Simulation summary

crystal; space group; system; functional; result; measured
GeRu5; P-3m1; -; PBEsol; formation energy 0.23 eV per atom; -
RaSe6Sr5; C2/m; -; r²SCAN+rVV10; "field gradient Vzz (Ra) 1.50 ×10²¹ V/m²; field gradient's asymmetry (Ra) 0.61"; -
MnO2 (manganese dioxide); Pbcn; -; r²SCAN+U; formation energy -1.82 eV per atom; MnO2 (Braunstein): formation enthalpy = -1.8 eV/atom (298 K)
BaCoHo2O5; Pnma; -; r²SCAN+U; net moment without 4f moments 0.00 μB per formula unit; -
(001)-oriented γ-titanium aluminide surface; -; top layer Ti, then Al; r²SCAN; work function 4.38 eV; -
Co3(AsO4)2 (cobalt(II) arsenate); I-4; -; HSE06; sizes of the largest moments within atomic spheres (Co) 2.66 μB; -
PtRuScY; P4mm; -; r²SCAN; "permittivity at 633 nm (ε1) -6.3; permittivity at 633 nm (ε2) 15"; -
Cr5GaSe8; C2/m; -; r²SCAN; "mean Bader basin volume (Ga) 27.2 Å³; mean Bader basin volume (Cr) 10.6 Å³; mean Bader basin volume (Se) 27.5 Å³"; -
B4UW; Cmmm; -; r²SCAN; sizes of spin moments (with spin-orbit coupling, U) 1.32 μB; -
Si3Ge2Sn; I-4m2; (100) surface, 4.0 Å film, hydrogen-capped; r²SCAN; surface electron affinity 3.14 eV; -
MnN4Sr4; Pnma; -; r²SCAN shifted to the HSE06 gap; "calculated onset above band gap 0.00 eV; onset of direct absorption at 10 per μm 2.93 eV; direct absorption at 589 nm 0.52 per μm; efficiency of an ideal solar cell 0.5 μm thick by direct absorption 21.3 %"; -
ordered Ba0.5Sr0.5PdTl2; Amm2; -; r²SCAN; "permittivity at 633 nm (ε1) -1.6; permittivity at 633 nm (ε2) 17"; -
Ca2Pd7; R-3m; -; r²SCAN; "nearest neighbours (Pd–Pd) 2.65 Å; nearest neighbours (Ca–Pd) 3.03 Å"; -
Zr3FeCo8; R3m; -; r²SCAN; "shear modulus 68.9 GPa; Young's modulus 182 GPa; Poisson ratio 0.32; density 8.29 g/cm³; hydrostatic bulk modulus 173 GPa; universal anisotropy index 0.87"; -
orthorhombic Bi2TeO6(010)/c-BN(100) junction, coincidence cell 2; -; -; r²SCAN+rVV10; "work of separation 5.15 J/m²; shortest distance across 1.52 Å; interface dipole -3.94 eV"; -
LuTaO4; P2/c; Ta on Lu's site; r²SCAN, against HSE06's band edges; "defect's donor level, below the conduction-band bottom 0.90 eV; defect's acceptor level, above the valence-band top 4.98 eV; defect's deepest level, from the nearer band edge 1.66 eV"; -
NiPdRhZr; Pmmm; -; r²SCAN; "mean Bader basin volume (Zr) 12.1 Å³; mean Bader basin volume (Ni) 12.8 Å³; mean Bader basin volume (Rh) 17.2 Å³; mean Bader basin volume (Pd) 16.8 Å³"; -
ZrPd2In; P4/mmm; -; HSE06; elastic Debye temperature 250.9 K; ZrPd2In (Heusler, Fm-3m): Debye temperature = 236 K (ceramic, calorimetric, specific heat)
Co2FeNi; R3m; Ga dopant on a Ni site, Ga doping level: 25%; PBEsol+DMFT; "largest lasting moment of a d shell in the paramagnet 1.568 μB; largest instantaneous moment of a d shell 2.282 μB"; -
CaMgSi (calcium magnesium silicide); Pnma; -; revPBE0; calculated smallest direct gap 0.974 eV; band gap = 0.26 eV (photoemission)
PdGeO4; C2/m; holes; HSE06 + SOC; "Seebeck coefficient at 600 K (doping 1e+18 per cm³) 788 μV/K; Seebeck coefficient at 600 K (doping 1e+19 per cm³) 590 μV/K; Seebeck coefficient at 600 K (doping 1e+20 per cm³) 392 μV/K; Seebeck coefficient at 600 K (doping 1e+21 per cm³) 204 μV/K"; -
ClSbSe; Pnma; -; r²SCAN+rVV10; "calculated least direct gap 1.79 eV; calculated band gap with spin-orbit coupling 1.64 eV"; -
ZrS2; R-3m; -; r²SCAN+rVV10; "rms displacement along one axis at 0 K (Zr) 0.041 Å; rms displacement along one axis at 0 K (S) 0.049 Å"; -
GeIr3Y4; Pmm2; -; r²SCAN; "absorption of a small sphere in water (400 to 700 nm) 14 μm²/μm³; absorption of a small sphere in water (700 to 1350 nm) 4.1 μm²/μm³"; -